KNa2Au3SbP [R3m, No. 160] was studied in BEEF-vdW, where its enthalpy of formation equals -0.42 eV/atom.

ScS [P63/mmc] was studied in r2SCAN, where its plasma energy equals 2.72 eV, its Fermi velocity vF (rms) equals 3.51 ×10⁵ m/s, its electrical resistivity times electron MFP equals 27.8 ×10⁻¹⁶ Ω m², its smallest intraband plasma frequency equals 1.83 eV, its largest principal value of ωp equals 3.06 eV and its ρλ product along the best axis equals 23.2 ×10⁻¹⁶ Ω m².

Within HSE06, MnPtSe4 (manganese platinum selenide) [P2/m, No. 10] is found to have a theoretical bandgap energy of 0.00 eV.

Within PBEsol, KMgBiBr6 (potassium magnesium bismuth bromide) [P312, No. 149] is found to have a lowest zone-centre optic mode frequency (negative when imaginary) of 24.87 cm^-1, an average high-frequency dielectric constant of 3.604, an isotropically averaged refractive index n(λ → ∞) of 1.898 and a Δn (ne − no) of -0.190.

Mo13C10 (molybdenum carbide) [Pmm2, No. 25] (without spin polarization) was studied in r2SCAN, where its mass per unit volume equals 8.89 g/cc, its cohesive energy per atom equals 6.50 eV/atom and its total DOS at the Fermi energy equals 0.354 per eV per atom.

Within HSE06, the (010) facet of SrLaMgTaO6 [Pc, No. 7] (terminated by 2 O over SrMgTaO, from the bulk band edges) is found to have a conduction band minimum below the vacuum level of 1.60 eV.

Tantalum on the hafnium site in HfCrSi (hafnium chromium silicide) [Pnma, No. 62] (site fraction 1/8) was studied in r2SCAN, where its cell length a equals 6.667 Å, its b lattice parameter equals 3.413 Å, its c-axis lattice parameter equals 7.813 Å, its ⟨d⟩ from the doped site to its 5 NNs equals 2.649 Å and its atomic volume change ΔΩ/Ω0 equals -1.097 %.

Within r²SCAN+U, Ni2PdTiO6 (nickel palladium titanium oxide) [R3, No. 146] is found to have a phonon free energy Fph(50 K) of 69 meV atom⁻¹, a phonon free energy Fph(100 K) of 68 meV atom⁻¹, a phonon free energy Fph(200 K) of 61 meV atom⁻¹, a phonon free energy Fph(298 K) of 47 meV atom⁻¹, a phonon free energy Fph(600 K) of -31 meV atom⁻¹ and a phonon free energy Fph(1000 K) of -190 meV atom⁻¹.

Within vdW-DF, SrZnC2O6 [R-3, No. 148] is found to have a theoretical bandgap energy of 4.19 eV.

alpha-Ga2O3 [R-3c] (-2.4% biaxial strain in the (10-10) plane) was studied in MACE-MPA-0 (machine-learned potential), where its average volume per atom equals 9.7 A^3/atom. Experimentally, unstrained Ga2O3 (C2/m) has a volume of 10.44 Å³/atom (273 K, diffraction).

Laves phase KBi2 was studied in r²SCAN+rVV10 (remark: metallic, and in good metals electrons carry most of the heat), where its PBEsol Wiedemann-Franz electronic thermal conductivity κel at 300 K equals 27 W/(m·K), its Pugh ratio (K/G) equals 3.74, its longitudinal speed of sound equals 2.55 km s⁻¹, its transverse speed of sound equals 1.13 km s⁻¹, its average speed of sound equals 1.28 km s⁻¹, its ΘD equals 116 K and its amorphous limit of the lattice thermal conductivity equals 0.25 W/(m·K). Experiment gives it a Debye temperature of 123.4 K (single crystal, calorimetric, low-temperature specific heat).

Co2Al3 intermetallic [P-3m1, No. 164] was studied in PBEsol, where its elastic stiffness coefficient c33 equals 310.9 GPa, its elastic stiffness coefficient c44 equals 81.43 GPa, its VRH Poisson's ratio equals 0.263, its longitudinal sound speed in the polycrystalline material equals 7.274 km s⁻¹, its aggregate shear-wave velocity VS equals 4.124 km s⁻¹ and its θD from the mean sound velocity equals 576.1 K.

Within r2SCAN, TlSr2ScO5 (thallium strontium scandium oxide) [Ima2, No. 46] is found to have an electron effective mass of 0.55 mₑ.

Within HISS, HfPt5Al4 intermetallic [P4/mmm, No. 123] is found to have a density of states within about 0.2 eV of the Fermi energy of 0.285 states/eV per atom.

Within r²SCAN+rVV10, Y2ScTe (yttrium scandium telluride) [Amm2, No. 38] is found to have a λ at the reflectance dip of 420 nm and a reflectivity at the dip of 35 %.

Within r²SCAN+D4, t-Se is found to have an average volume per atom of 27.5 A^3/atom. Measurements on it find a volume of 26.10 Å³/atom (diffraction).